DFT results

With HSE06, we obtain for Ca3CoMnO6 [C2/c] a calculated band gap Eg of 3.5 eV. In the lab, Ca3CoMnO6 (R-3c) shows a band gap of 1.73 eV (film, UV-visible absorption).